Computed values

Crystal & Space group & Case & Functional & Remark & Result & experiment \\
\hline
BaNbF₆ & #166 & - & r²SCAN & - & theoretical band gap E_g 0.73 eV & - \\
MoSi₂(101) contact to SiB₃(010) & - & - & r2SCAN+rVV10 with HSE06 band edges & this method failed a lab check: a barrier's change between two metals on one substrate & barrier height Φ_Bn 0.754 eV; barrier height Φ_Bp 1.44 eV & - \\
KLiHfCl₆ & #163 & - & r2SCAN+rVV10 & - & highest Cl NQR frequency 6.20 MHz & - \\
CdAl₄As₄Se & #160 & oxygen replacing arsenic, site 3a at 0 0 0.05, in the growth that favours it most & r2SCAN with HSE06 band edges & - & E_f(q = +1, E_F = E_VBM) 1.76 eV; E_f(q = 0, E_F = E_VBM) 3.14 eV; E_f(q = -1, E_F = E_VBM) 4.10 eV & - \\
Sc2Co2Ge & Immm & - & r²SCAN & - & reflectivity at 450 nm 50 %; reflectivity at 550 nm 52 %; reflectivity at 633 nm 51 %; reflectivity at 650 nm 52 % & - \\
ZnGa₂O₄(111) with a K₂SO₄(100) overlayer & - & - & r2SCAN+rVV10 & - & interface separation energy 1.38 J/m^2; shortest interfacial contact distance 1.87 Å; interface dipole potential step ΔV -1.22 eV & - \\
3R-niobium diselenide & - & +1% biaxial strain in the (0001) plane & r2SCAN+D3(BJ) & without LO-TO splitting & highest-frequency Γ mode without LO–TO splitting 279 cm-1 & - \\
LiZn₂ScSe₄ & #121 & - & HSE & without LO-TO splitting & highest-frequency Γ mode without LO–TO splitting 342 cm-1 & - \\
LuPt2Si & Pnma & - & r²SCAN & - & lutetium 5d occupation number per atom 2.2; E_F-referenced center of mass of the occupied Lu 5d partial DOS -3.48 eV; lutetium 4f occupation number per atom 14; E_F-referenced center of mass of the occupied Lu 4f partial DOS -4.92 eV; platinum 5d occupation number per atom 9.0; E_F-referenced center of mass of the occupied Pt 5d partial DOS -4.02 eV & - \\
antimony selenide (Sb₂Se₃) & #14 & (021) surface, outermost layer 2 Se, subsurface Sb & r2SCAN+rVV10 & - & lowest empty surface level below the bottom of the conduction band 0.46 eV; directionally averaged tensile surface stress 0.9 N/m & - \\
BaY2S3 & P-3m1 & - & r²SCAN & - & C11 130 GPa; C12 37.8 GPa; C13 57.9 GPa; C33 124 GPa; C44 62.8 GPa; C14 23.8 GPa & - \\
WNi2Ir & I-4m2 & - & r²SCAN & - & V_zz(W) -6.00 ×10²¹ V/m²; W-site field-gradient asymmetry parameter 0.00 & - \\
MgMn2Au8 & C2/m & - & r²SCAN & - & density of states at the Fermi level 0.29 per eV per atom & - \\
Ag₆Al & #148 & (0001) surface, 7.0 Å film & r²SCAN & - & specific surface energy 0.93 J/m^2 & - \\
Mg3Si on amorphous HfSiO4 & - & - & r2SCAN with HSE06 band edges & a learned potential made the glass; doubtful & barrier height Φ_Bp 5.21 eV & - \\
niobium monoxide (NbO) & #221 & at 5 GPa & r²SCAN & - & volume 12.3 A^3/atom & NbO (Pm-3m) at ambient pressure: volume = 12.44 Å³/atom (diffraction) \\
Ca₃MoO₆ & #148 & - & HSE06+BSE & - & electron–hole binding energy of the lowest direct excitonic state 1.419 eV; E_opt (first bright exciton) 3.264 eV; RI at 589 nm (incl. excitons) 2.170 & - \\
Sc₄AgInAl₂ & #166 & - & r²SCAN & - & reflectivity at 450 nm 47 %; reflectivity at 550 nm 52 %; reflectivity at 633 nm 55 %; reflectivity at 650 nm 55 % & - \\
YRu₂GeSi & #107 & - & r²SCAN & - & volume 17.1 A^3/atom & - \\
LiPbGdSe₃ & #12 & - & r2SCAN+rVV10 & - & conduction-band density-of-states effective mass 0.41 m₀; effective density of states at the conduction band edge at room temperature 6.6e+18 cm⁻³; splitting between the lowest CB and the next like-spin CB 0.23 eV; effective hole mass 0.52 m₀; valence-band density-of-states effective mass 0.72 m₀; effective DOS N_v (T = 300 K) 1.5e+19 cm⁻³ & - \\
SrZn₂As₂ & #164 & arsenic self-interstitial & r2SCAN with HSE06 band edges & further charges may be stable & ZPL position for hole capture by a center of charge 0 0.61 eV; Franck–Condon shift for hole capture at charge 0 0.48 eV; mean phonon energy ħω for hole capture at q = 0 15 meV; lower bound to the Huang-Rhys S factor for hole capture at a centre in charge state 0 31.8; ΔE_b (classical, nonradiative hole capture, q = 0) 0.01 eV & - \\
Ag₂Au₃ & #12 & - & r²SCAN & - & 4d-projected local density of states at the Fermi level per eV per silver atom 0.041; 5d-projected local density of states at the Fermi level per eV per gold atom 0.072 & - \\
SrCa₂CoF₈ & #10 & - & r2SCAN+U and HSE06 & - & ε_s 14.7 & - \\
Sr₃Th₃UN₈ & #166 & - & r2SCAN with spin–orbit coupling & - & r2SCAN gap with SOC 1.09 eV & - \\
Sr₂PtP₂ & #12 & - & r²SCAN & - & C44 37.6 GPa; C55 51.6 GPa; C66 31.0 GPa; C15 -10.3 GPa; C25 0.8 GPa; C35 -5.5 GPa & - \\
Se in place of Si at the interface of NiSi(101) on Si(111) & - & 1.95×10¹⁴ per cm² & r²SCAN & an idealized interface; this method failed its lab check & site energy w.r.t. the main interface site (substitutional, bulk-like Si) 2.61 eV; substitutional dopant energy in the sixth silicon atomic layer from the interface, referenced to the primary interface site 2.55 eV; ΔE (substituting for Si in Si atomic layer 3, relative to the main interface site) 1.89 eV; energy change on moving the impurity from the main interface site to a substitutional site in the first silicon atomic layer 1.56 eV; relative energy when substituting for Si in the first NiSi atomic layer (main interface site = 0) 0.00 eV; substitutional impurity energy on the silicon site in the bulk region of NiSi, referenced to the principal interface site 2.41 eV & - \\
calcium copper selenite (CaCu(SeO₃)₂) & #15 & - & r²SCAN & - & bulk/shear modulus ratio 2.12; longitudinal sound velocity v_L 4.72 km s⁻¹; transverse speed of sound 2.54 km s⁻¹; average sound velocity 2.84 km s⁻¹; characteristic Debye temperature Θ 349 K; amorphous limit of the lattice thermal conductivity 0.93 W m-1 K-1 & - \\
B2Al2N3As & Cmm2 & - & GGA-PBEsol & - & DOS near E_F (about ±0.2 eV) 0.130 states/eV per atom & - \\
Nb4Rh & Fmmm & - & r²SCAN & - & volume 17.1 A^3/atom & - \\
Zr₄Co₇Ga₆ & #229 & - & r²SCAN & - & bulk elastic modulus 138 GPa & - \\
ScCu4Cd & F-43m & on the lattice of ScCu4In & GGA-PBEsol & - & frequency of the lowest Γ-point optical mode (negative values denote imaginary frequencies) 110.8 cm-1 & - \\
CsCaCO₃F & #187 & on the lattice of CsPbCO3F & r²SCAN & - & theoretical band gap E_g 4.64 eV & - \\